Simulation summary

omeiite (OsAs₂)
functional: r2SCAN-L
lattice constant a: 5.452 Å
lattice constant b: 6.250 Å
lattice constant c: 3.061 Å
experiment: a = 5.406, b = 6.175, c = 2.994 Å (298 K, diffraction, on the paper's own axes)

Ga₄As₃Bi in Amm2, no. 38, Amm2 order
functional: r²SCAN
lattice constant a: 4.122 Å
lattice constant b: 8.263 Å
lattice constant c: 11.71 Å
density: 5.936 g/cm³
mean distance to the nearest neighbour: 2.491 Å

AlBP₂ in P3m1, no. 156, -2% uniaxial strain along [11-20]
functional: r²SCAN
lattice constant a: 3.503 Å
lattice constant c: 6.000 Å
density: 2.631 g/cm³
mean distance to the nearest neighbour: 2.078 Å
shortest distance from Al to its first shell of neighbours: 2.252 Å
longest distance from Al to its first shell of neighbours: 2.373 Å

ErAu in Pm-3m
functional: PBEsol
lattice constant a: 3.509 Å
experiment: a = 3.527 Å (diffraction)

Chevrel phase CaMo₆Se₈, P_Se center (next to 1 Ca and 3 Mo), 1 in 16
functional: r²SCAN
lattice constant a: 9.586 Å
lattice constant c: 11.91 Å
mean distance from the doped site to its 4 nearest neighbours: 2.529 Å
change in volume per atom: -0.522 %

Sc₂MoGa₅ in I4mm, no. 107, Y_Sc center, 1 in 8
functional: r²SCAN
lattice constant a: 6.211 Å
lattice constant c: 6.988 Å
mean distance from the doped site to its 14 nearest neighbours: 3.056 Å
change in volume per atom: 1.449 %

WMoSTe3 in Pm
functional: r2SCAN+D3(BJ)
lattice constant a: 6.274 Å
lattice constant b: 3.366 Å
lattice constant c: 13.79 Å

Al2TeSe4 in I4/m, Cl substituting for Se, 1 in 16
functional: r²SCAN
lattice constant a: 7.784 Å
lattice constant c: 6.315 Å
mean distance from the doped site to its 2 nearest neighbours: 2.302 Å
change in volume per atom: 1.718 %

MnFe₂Ga₃ in Cmmm, no. 65
functional: r²SCAN
lattice constant a: 3.743 Å
lattice constant b: 11.33 Å
lattice constant c: 3.741 Å
density: 7.862 g/cm³
mean distance to the nearest neighbour: 2.624 Å

Ni₂CuAl₅ in Imm2, no. 44
functional: r²SCAN
lattice constant a: 3.645 Å
lattice constant b: 3.739 Å
lattice constant c: 15.39 Å
density: 5.001 g/cm³
mean distance to the nearest neighbour: 2.578 Å

V₃Mo₂ in R3̄m, no. 166, at 6 GPa
functional: r²SCAN
lattice constant a: 4.206 Å
lattice constant c: 13.47 Å
density: 8.318 g/cm³
mean distance to the nearest neighbour: 2.575 Å
shortest distance from V to its first shell of neighbours: 2.570 Å
longest distance from V to its first shell of neighbours: 3.025 Å

In3GaAs3Sb in R3m, Ge substituting for Ga, 1 in 4
functional: r²SCAN
lattice constant a: 4.343 Å
mean distance from the doped site to its 4 nearest neighbours: 2.644 Å
change in volume per atom: 1.016 %

BiVO₂(SeO₃)₂ in P2₁/c, no. 14
functional: HSEsol
lattice constant a: 6.761 Å
lattice constant b: 7.068 Å
lattice constant c: 26.989 Å
cell angle β: 90.35 degrees

PdS (palladium(II) sulfide) in P6₃/mmc, no. 194, +1% biaxial strain in the (0001) plane
functional: PBEsol
lattice constant a: 3.623 Å
lattice constant c: 5.589 Å
density: 7.241 g/cm³
mean distance to the nearest neighbour: 2.515 Å
shortest distance from Pd to its first shell of neighbours: 2.515 Å
longest distance from Pd to its first shell of neighbours: 2.794 Å
experiment: unstrained PdS (B34, P42/m): density = 6.6 g/cm³

rock-salt lead(II) telluride in Fm3̄m, no. 225
functional: HSE06
lattice constant a: 6.516 Å
density: 8.036 g/cm³
mean distance to the nearest neighbour: 3.258 Å
mean distance from Pb to its 6 nearest neighbours: 3.258 Å
experiment: a = 6.452 Å (300 K), density = 8.16 g/cm³ (300 K)

CdCl2 in R-3m
functional: r2SCAN+D4
lattice constant a: 3.845 Å
lattice constant c: 17.636 Å
experiment: a = 3.854 Å (CdCl2 type)